Simulation summary

Experimentally, ZrTe2 (P-3m1) has a cohesive energy of 4.58 eV per atom (heats of formation), a density of 6.38 g/cm³ and a formation enthalpy of -294.1 kJ/mol (powder, 298.15 K, fluorine combustion calorimetry). According to r2SCAN+rVV10, CdI2-type ZrTe2 has an energy above hull of 0.0 meV/atom, a cohesive energy of 4.72 eV/atom, a states at Fermi level of 0.20 per eV per atom, an unenhanced Sommerfeld coefficient of 1.41 mJ/(mol K²), a density of 6.20 g/cm³ and a formation energy with spin-orbit coupling of -1.053 eV/atom.

According to r2SCAN, monoclinic Na3Zn2RhO6 (sodium zinc rhodium oxide) (space group C2/m) has an energy above hull of 15 meV/atom, a cohesive energy of 3.85 eV/atom, a states at Fermi level of 0.19 per eV per atom, an unenhanced Sommerfeld coefficient of 5.5 mJ/(mol K²) and a density of 5.16 g/cm³.

At the r2SCAN+rVV10 level, tetragonal Y4ZrSb5 (yttrium zirconium antimonide) (space group I4/mmm) shows an energy above hull of 40 meV/atom, a cohesive energy of 4.98 eV/atom, a states at Fermi level of 0.25 per eV per atom, an unenhanced Sommerfeld coefficient of 5.9 mJ/(mol K²), a density of 6.17 g/cm³ and a formation energy with spin-orbit coupling of -1.253 eV/atom.

According to PBEsol+DMFT, Cu2Fe2Co2SnGe3 (space group Pmm2) has an electronic heat capacity coefficient γ of 34.64 mJ/(mol K²).

At the r2SCAN level, Sr10MgRu4O20 (space group I4/m) shows a vibrational entropy (50 K) of 52 J/(mol K), a vibrational entropy (100 K) of 217 J/(mol K), a vibrational entropy (200 K) of 550 J/(mol K), a vibrational entropy (298 K) of 816 J/(mol K), a vibrational entropy (600 K) of 1362 J/(mol K) and a vibrational entropy (1000 K) of 1792 J/(mol K).

At the r2SCAN level, rhombohedral intermetallic YPd4In2Al (space group R-3m) shows an energy above hull of 62 meV/atom, a cohesive energy of 4.38 eV/atom, a states at Fermi level of 0.38 per eV per atom, an unenhanced Sommerfeld coefficient of 7.20 mJ/(mol K²) and a density of 9.02 g/cm³.

According to r2SCAN, orthorhombic intermetallic Sc11Pd4Al9 (space group Cmmm) has an energy above hull of 0.0 meV/atom, a cohesive energy of 4.55 eV/atom, a states at Fermi level of 0.47 per eV per atom, an unenhanced Sommerfeld coefficient of 26.4 mJ/(mol K²) and a density of 4.26 g/cm³.

At the r2SCAN level, YTiIr2 (space group Fm-3m) shows an energy above hull of 290 meV/atom, a cohesive energy of 6.45 eV/atom, a states at Fermi level of 0.81 per eV per atom, an unenhanced Sommerfeld coefficient of 7.60 mJ/(mol K²), a density of 12.44 g/cm³ and a formation energy with spin-orbit coupling of -0.666 eV/atom.

According to r2SCAN+rVV10, a-Al-Ca-Si-O (cation ratio Al:Ca:Si = 55:26:19) (remark: a learned potential made the glass) has a vibrational entropy at 300 K of 1.86 k_B per atom and a zero-point energy of 86.8 meV/atom.

At the r2SCAN level, tetragonal CaMnIrSi2 (calcium manganese iridium silicide) (space group I-4m2) shows an energy above hull of 0.0 meV/atom, a cohesive energy of 5.12 eV/atom, a states at Fermi level of 0.28 per eV per atom, an unenhanced Sommerfeld coefficient of 3.25 mJ/(mol K²), a density of 6.90 g/cm³ and a formation energy with spin-orbit coupling of -0.759 eV/atom.

At the r2SCAN level, Zn5Ga7 (space group C2/m) shows an energy above hull of 109 meV/atom, a cohesive energy of 2.16 eV/atom, a states at Fermi level of 0.32 per eV per atom, an unenhanced Sommerfeld coefficient of 9.0 mJ/(mol K²) and a density of 6.96 g/cm³.

Measurements on Ag0.5Au0.5 (alloy, Fm-3m) find a formation enthalpy of -0.95 kcal/mol (solid solution). According to r2SCAN, orthorhombic intermetallic AgAu (space group Pmma) has an energy above hull of 7 meV/atom, a cohesive energy of 3.22 eV/atom, a states at Fermi level of 0.25 per eV per atom, an unenhanced Sommerfeld coefficient of 1.20 mJ/(mol K²), a density of 14.53 g/cm³ and a formation energy with spin-orbit coupling of -0.069 eV/atom.